Compound & Symmetry & Theory & Atomic volume [Å^3/atom] & observed \\
\hline
Pb2TiO(AsO4)2 & C2/c & DFT-HSE06 & 13.5 & - \\
Be(NO₃)₂·4H₂O & No. 122 & r2SCAN+rVV10 & 9.5 & volume = 10.08 Å³/atom (diffraction) \\